First-principles data

| Crystal | Symmetry | Case | expt. | Theory | Remark | Result |
|---|---|---|---|---|---|---|
| Ba2Mn2Sb2O | P63/mmc | - | - | r²SCAN+rVV10 | - | ab-plane hole mass 0.65 m_e; hole effective mass along the c axis 5.3 m_e |
| Sn₄Mg₄Ca₃ | Immm | - | - | DFT-r2SCAN | - | plasma frequency 1.56 eV; square root of the mean-square Fermi velocity 4.30 ×10⁵ m/s; ρλ 92.3 ×10⁻¹⁶ Ω m²; lowest free-carrier plasma energy 0.87 eV; Drude plasma energy (maximum over directions) 1.83 eV; resistivity scaling figure of merit ρλ for the best axis 69.1 ×10⁻¹⁶ Ω m² |
| delafossite NbCuN₂ | - | - | - | r²SCAN + spin-orbit coupling | The undoped crystal's own electrons and holes change the coefficient by 10 μV/K or more up to 10¹⁸ per cm³ at 600 K and up to 10¹⁹ at 900 K, and the second set's often at heavier doping and lower temperature too. Those values hang on the gap, and on giving electrons and holes the same relaxation time. r2SCAN usually makes a gap too narrow. HSE06 gives these bands a gap of 1.12 eV | undoped electrical conductivity over relaxation time at 300 K 0.00051 ×10¹⁸ per Ω m s; undoped electrical conductivity over relaxation time at 600 K 0.091 ×10¹⁸ per Ω m s; undoped electrical conductivity over relaxation time at 900 K 0.73 ×10¹⁸ per Ω m s |
| FeTiP₂O₈ | P1 | - | - | r²SCAN+U | - | Pugh's ductility index (B/G) 3.04; vl 7.59 km/s; shear-wave speed cs 3.63 km/s; Debye velocity 4.08 km/s; T_Debye 527 K; minimum lattice thermal conductivity 1.6 W/m-K |
| Magnéli phase tetratitanium heptaoxide | - | - | a = 5.593 Å (X-ray diffraction, on the paper's own axes) | DFT-r2SCAN | - | lattice parameter along the a axis 5.593 angstrom; cell length b 6.924 angstrom; lattice parameter c 7.112 angstrom; interaxial angle alpha 64.17 °; unit-cell angle β 71.09 °; interaxial angle gamma 74.89 ° |
| SnPdBa₂ | R3m | 119Sn Mössbauer spectrum | - | r²SCAN+rVV10 | - | δIS (Sn, rel. to CaSnO₃ or SnO₂) 1.91 mm/s; quadrupole splitting ΔEQ of Sn 0.16 mm/s; Sn-site Vzz -1.93 ×10²¹ V/m²; tin electric field gradient (EFG) asymmetry parameter 0.00 |
| Cd₂PCl₂ | P2₁/c | - | - | r²SCAN shifted to the HSE06 gap | - | n(0) 2.25; optical dielectric constant 5.04; real part of the complex refractive index at 589 nm 2.37; optical birefringence (λ → ∞) 0.027; birefringence (λ = 589 nm) 0.011; direct absorption edge (α = 1 μm⁻¹) 3.15 eV |
| Pt₉Co₂Mn | P4/mmm | - | - | DFT-r2SCAN | - | average QTAIM atomic volume of Mn 9.5 Å^3; average QTAIM atomic volume of Co 9.8 Å^3; average QTAIM atomic volume of Pt 16.3 Å^3 |